Crystal; Symmetry; Case; Method; Volume [A^3/atom]; observed
Ag2ZnGeTe4; I-4, tetragonal; -; PET-OMat-S (machine-learned potential); 31.5; -
NbMn3B2; P6/mmm; -; r²SCAN; 10.8; -
tetragonal PbTiO3; P4mm; +3% biaxial strain in the (110) plane; HSE; 14.2; unstrained PbTiO3 (P4mm): volume 12.62 Å³/atom (298 K, diffraction)
K2Al2Se3S; P1, triclinic; -; r²SCAN; 33.2; -
K2TlGeBr5; Cmc21, orthorhombic; -; r2SCAN+rVV10; 32.4; -
TiMnAl6; P4/mmm, tetragonal; -; r²SCAN; 14.9; -
Sn5GeSi3C; Cm; -1.5% biaxial strain in the (001) plane; SOGGA; 23.9; -
Y2Zr4Zn3N3; C2/c, monoclinic; -; r²SCAN; 16.9; -